Measurements on TaO2 (P42/mnm) find a = 4.709, c = 3.065 Å (tetragonal) and a density of 10 g/cm³ (tetragonal, 298 K). rutile-type TaO₂ was studied in r²SCAN, where its lattice constant a equals 4.961 Å, its lattice constant c equals 2.855 Å, its density equals 10.06 g/cm³, its mean distance to the nearest neighbour equals 2.003 Å and its shortest distance from Ta to another atom equals 2.003 Å.

Within r²SCAN, HfPd2Cu [Pmmn] is found to have a lattice constant a of 4.566 Å, a lattice constant b of 5.555 Å, a lattice constant c of 4.824 Å, a density of 12.35 g/cm³, a mean distance to the nearest neighbour of 2.718 Å and a shortest distance between two atoms of 2.714 Å.

Within HSE06+D3, CSe2 [P42/mnm] (at 4 GPa) is found to have a lattice constant a of 5.013 Å, a lattice constant c of 5.621 Å, a density of 3.996 g/cm³, a mean distance to the nearest neighbour of 1.678 Å, a shortest distance from C to its first shell of neighbours of 1.678 Å and a longest distance from C to its first shell of neighbours of 1.678 Å.

An O-on-N substitution (next to 6 Hf) in C1 Hf3 N2 Zr1 [R3m, #160] (1 in every 8 substituted) was studied in r²SCAN, where its lattice constant a equals 3.235 Å, its lattice constant c equals 31.80 Å, its mean distance from the doped site to its 6 nearest neighbours equals 2.320 Å and its change in volume per atom equals -0.104 %.

When unstrained Ca2GeO4 (K2NiF4 type, I4/mmm) is measured, a = 3.7, c = 11.88 Å (298 K, X-ray powder diffraction) and the density is 4.42 g/cm³ (298 K, X-ray density, X-ray powder diffraction). K2NiF4-type Ca₂GeO₄ (biaxial ε∥ = +1.5%, (001) plane) was studied in HSE, where its lattice constant a equals 3.790 Å, its lattice constant c equals 11.60 Å, its density equals 4.320 g/cm³, its mean distance to the nearest neighbour equals 1.986 Å, its shortest distance from Ge to its first shell of neighbours equals 1.867 Å and its longest distance from Ge to its first shell of neighbours equals 1.895 Å.

Measurements on RbCuZrS3 (Cmcm) find a = 3.76 Å (single crystal, 293 K, single-crystal X-ray diffraction, on the paper's own axes). RbCuZrS3 [Cmcm] was studied in optB88-vdW, where its lattice constant a equals 3.772 Å, its lattice constant b equals 14.571 Å and its lattice constant c equals 9.836 Å.

Measurements on Al1 B1 O4 Pb1 (Pnma) find a = 6.921, b = 5.713, c = 8.021 Å (diffraction, on the paper's own axes). Al1 B1 O4 Pb1 [Pnma, #62] was studied in RPBE, where its lattice constant a equals 7.375 Å, its lattice constant b equals 5.883 Å and its lattice constant c equals 8.150 Å.

C substituting for P (4-fold site) in LaCu4P3 [P4/mmm] (1 in 12) was studied in r²SCAN, where its lattice constant a equals 3.862 Å, its lattice constant c equals 8.305 Å, its mean distance from the doped site to its 4 nearest neighbours equals 2.009 Å and its change in volume per atom equals -1.960 %.

Within GGA-PBEsol, CeCoSb2 [P4/nmm] (spins parallel) is found to have a lattice constant a of 4.315 Å, a lattice constant c of 9.361 Å, a density of 8.434 g/cm³ and a mean distance to the nearest neighbour of 2.803 Å.

A P-on-N substitution (next to 6 Mo) in C1 Mo6 N3 Ti2 [C2, #5] (1 in every 9 substituted) was studied in r²SCAN, where its lattice constant a equals 6.092 Å, its lattice constant b equals 8.010 Å, its lattice constant c equals 6.067 Å, its mean distance from the doped site to its 6 nearest neighbours equals 2.300 Å and its change in volume per atom equals 2.842 %.

the cadmium mercury telluride Cd₃HgTe₄ [P3m1, #156] was studied in HSE, where its lattice constant a equals 4.637 Å, its lattice constant c equals 15.20 Å, its density equals 6.151 g/cm³, its mean distance to the nearest neighbour equals 2.841 Å and its shortest distance between two atoms equals 2.840 Å.

In experiments on Cr3C2 (Pnma), a = 5.53 Å (oP20, on the paper's own axes). Within GGA-PBE, Cr3C2 [Pnma] is found to have a lattice constant a of 5.480 Å, a lattice constant b of 2.788 Å and a lattice constant c of 11.461 Å.